Computed values

Crystal  Symmetry  System  Theory  Remark  Result  experiment
Pb<sub>2</sub>TiHf<sub>3</sub>  Fmm2  -  GGA-PBEsol  -  ρ 12.63 g/cm^3; average nearest-neighbor distance 2.821 Å; length of lattice vector a 5.715 Å; unit-cell parameter b 9.389 Å; length of lattice vector c 9.782 Å; average Pb-site bond length (10 nearest neighbors) 2.943 Å  -
TiAmSbO<sub>6</sub>  P312  -  r²SCAN  -  number of electrons in occupied 6d states per Am atom 1.0; Am 6d-band center vs. VBM (occupied states) -4.60 eV; number of electrons in occupied 5f states per Am atom 6.2; Am 5f-band center vs. VBM (occupied states) -0.67 eV; number of electrons in occupied 3d states per Ti atom 1.9; Ti 3d-band center vs. VBM (occupied states) -4.77 eV  -
CdCa<sub>3</sub>O<sub>4</sub>  I4/mmm  -  DD-r2SCANH with spin-orbit coupling  -  calculated E<sub>g</sub> 4.4 eV  -
VMnNaO<sub>4</sub>  Cmcm  -  r2SCAN+U  -  effective mass of electrons 8.70 m0  -
Al<sub>5</sub>CuTe<sub>8</sub>  C2  -  r2SCAN+rVV10  -  calculated E<sub>g</sub> 1.2 eV  -
calcium dodecahydro-closo-dodecaborate  C2/c  n-type carriers  HSE06 + spin-orbit coupling  -  S at carrier concentration 1e+18 cm⁻³ and T = 600 K -526 μV/K; S at carrier concentration 1e+19 cm⁻³ and T = 600 K -329 μV/K; S at carrier concentration 1e+20 cm⁻³ and T = 600 K -148 μV/K; S at carrier concentration 1e+21 cm⁻³ and T = 600 K -44 μV/K  -
In<sub>3</sub>Rh<sub>4</sub>Sc  R-3m  +2.25% shear deformation between [1-100] and [0001]  GGA-PBEsol  -  strain energy 1.532 meV per atom; shear stress τ 1.290 GPa  -
Al<sub>2</sub>CuKCl<sub>8</sub>  R-3  -  r2SCAN+rVV10  -  hole effective mass m<sub>h</sub>* in the (001) plane 30 m0  -
CaNiC2  Amm2  -  r²SCAN  -  Ca 3d partial density of states at the Fermi level per eV per Ca atom 0.053; Ni 3d partial density of states at the Fermi level per eV per Ni atom 0.16; C 2p partial density of states at the Fermi level per eV per C atom 0.047  -
HfSc<sub>2</sub>Li<sub>3</sub>S<sub>6</sub>  C2/m  -  r²SCAN  -  unscreened Drude plasma energy 2.68 eV; minimum principal-axis bare plasma energy ħω_p,min 1.77 eV; lowest plasmon excitation energy 1.20 eV; width of the transparency window above the plasmon 1.77 eV; solar absorptivity of the opaque material 74 %; T<sub>lum</sub> (film thickness 10 nm) 90 %  -
CdZnSSe  Cm  under 0.5 GPa pressure  HSE  -  calculated direct band gap 2.147 eV  Cd0.5Zn0.5S0.5Se0.5 (wurtzite, P63mc): band gap = 2.45 eV (film, 300 K, optical transmission)
tetragonal CdGeAs<sub>2</sub>(100) on an orthorhombic Sr<sub>3</sub>As<sub>4</sub>(110) substrate  -  -  r2SCAN+rVV10  -  work of separation 0.988 J/m2; shortest nearest-neighbor distance across the interface 2.48 Å; interface dipole potential step ΔV 1.15 eV  -
BaNdCuO2(BO3)  P4bm  at 600 K  r²SCAN  -  phonon thermal conductivity in the a direction inside one 100 nm grain 1.9 W/(m·K); intragranular κ<sub>lat</sub> along the b axis (grain size 100 nm) 1.9 W/(m·K); phonon thermal conductivity in the c direction inside one 100 nm grain 0.90 W/(m·K)  -
RhSbO<sub>4</sub>  I4<sub>1</sub>md  p-type transport  r2SCAN + spin-orbit coupling  The undoped crystal's own electrons and holes change the coefficient by 10 μV/K or more up to 10¹⁸ per cm³ at 600 K and up to 10²⁰ at 900 K, and the second set's often at heavier doping and lower temperature too. Those values, of which some even have their sign reversed, hang on the gap, and on giving electrons and holes the same relaxation time. r2SCAN usually makes a gap too narrow. HSE06 gives these bands a gap of 1.98 eV  S at carrier concentration 1e+18 cm⁻³ and T = 600 K 476 μV/K; S at carrier concentration 1e+19 cm⁻³ and T = 600 K 602 μV/K; S at carrier concentration 1e+20 cm⁻³ and T = 600 K 409 μV/K; S at carrier concentration 1e+21 cm⁻³ and T = 600 K 214 μV/K  -
CuBiW2O8  P1  +1% biaxial strain in the (001) plane  HSE  -  calculated direct band gap 2.417 eV  unstrained CuBiW2O8 (P1): smallest direct gap = 1.91 eV (powder, UV-visible absorption)
MoLuO<sub>4</sub>Br  P-1  +1.6% uniaxial deformation along [001]  PET-OMAD-S (machine-learned potential)  -  lowest zone-centre optic mode frequency (negative when imaginary) 48.58 cm-1  -
Fe<sub>8</sub>MnTa<sub>3</sub>  R3m  -  r²SCAN  -  magnetic moment on the manganese atom 3.63 μB  -
Pt<sub>9</sub>Fe<sub>2</sub>Mo  P4/mmm  -  r²SCAN  -  saturation magnetisation μ_0M_s 0.047 T; electron spin polarisation at ε<sub>F</sub> 14 %  -
Ir<sub>3</sub>Ge<sub>7</sub>  Im-3m  single sulfur impurity atom  r²SCAN  it replaces Ge  solution enthalpy at the solid solubility limit 1.84 eV; misfit volume ΔV 3.3 Å³ per solute atom  -
VGa<sub>3</sub>O<sub>7</sub>  R3m  p-type transport  r2SCAN + spin-orbit coupling  -  S at carrier concentration 1e+18 cm⁻³ and T = 900 K 840 μV/K; S at carrier concentration 1e+19 cm⁻³ and T = 900 K 641 μV/K; S at carrier concentration 1e+20 cm⁻³ and T = 900 K 443 μV/K; S at carrier concentration 1e+21 cm⁻³ and T = 900 K 248 μV/K  -
PtCoRuV  Pmmm  neutral ruthenium antisite on the vanadium site, periodic cell with 32 atoms  HSE  -  DOS within ~0.4 eV of E<sub>F</sub> 0.513 states/eV per atom  -
CaMnSnO4  Imma  -  r2SCAN+U  -  bulk modulus K 129 GPa  -
Hg<sub>2</sub>SrO<sub>2</sub>Cl<sub>2</sub>  P2<sub>1</sub>/c  lithium substituting for strontium  HSE  further charges may be stable  charge-state transition level (+/0) referenced to the VBM 0.15 eV; donor ionization energy (+/0) 2.93 eV; acceptor ionization energy (0/−) 0.64 eV; charge-state transition level (0/−) under the CBM 2.44 eV  -
Nb<sub>2</sub>W<sub>2</sub>CN  P3m1  -  r²SCAN  -  lowest zone-centre optic mode frequency (negative when imaginary) 65.43 cm-1  -
Ti2ZnAl3  P63/mmc  on the lattice of Sc2ZnAl3  r²SCAN  -  DOS within ~0.4 eV of E<sub>F</sub> 0.661 states/eV per atom  -
filled skutterudite GaCo<sub>4</sub>Sb<sub>12</sub>  -  -  r²SCAN  -  density of states at the Fermi energy including spin-orbit interaction 0.37 per eV per atom  -
Sn4GeTe4Se  R3m  electrons  HSE06 + spin-orbit coupling  -  S at carrier concentration 1e+18 cm⁻³ and T = 600 K -100 μV/K; S at carrier concentration 1e+19 cm⁻³ and T = 600 K -255 μV/K; S at carrier concentration 1e+20 cm⁻³ and T = 600 K -164 μV/K  -
orthorhombic gadolinium manganite(001) slab  -  10.6 Å slab  HSE12  not the ground state  highest spin magnetic moment among all atomic sites 6.949 μB  -
wurtsalt ZnZrN2  P3m1  -  r²SCAN  -  hull distance 0.0 meV per atom; E<sub>coh</sub> 5.31 eV per atom; ρ 6.24 g/cm^3  -
TlAgIn₂Cl₈  R3̄  -  r2SCAN+rVV10  -  electron effective mass m<sub>n</sub>* (density of states) 1.1 m0; N<sub>c</sub> at room temperature 2.7e+19 per cm³; gap to the next-higher conduction band 0.47 eV; effective mass of holes 12 m0; m<sub>h</sub>* (DOS) 21 m0; effective density of states at the valence band edge at room temperature 2.4e+21 per cm³  -
Mo2VSe2Te4  P3m1  -1% biaxial strain in the (0001) plane  vdW-DF2  -  highest spin magnetic moment among all atomic sites 1.143 μB; strain energy 2.055 meV per atom; average in-plane stress (σ<sub>xx</sub> + σ<sub>yy</sub>)/2 (tensile > 0) -1.180 GPa  -
AgKSiF<sub>6</sub>  P312  keeping the RbAgSiF<sub>6</sub> lattice  r²SCAN  -  lowest zone-centre optic mode frequency (negative when imaginary) 17.35 cm-1; mean clamped-ion dielectric constant 1.864; long-wavelength index of refraction (isotropic average) 1.365; refractive index difference n<sub>e</sub> − n<sub>o</sub> -0.048  -